Simulation summary

We ran r2SCAN on CuPtYLa (Amm2, No. 38) and found that its atomic volume is 23.5 Å³ per atom.

We ran LAK on CrB-type VB and found that its atomic volume is 9.2 Å³ per atom. Experimentally, VB (Cmcm) has a volume of 9.16 Å³/atom (295 K, diffraction).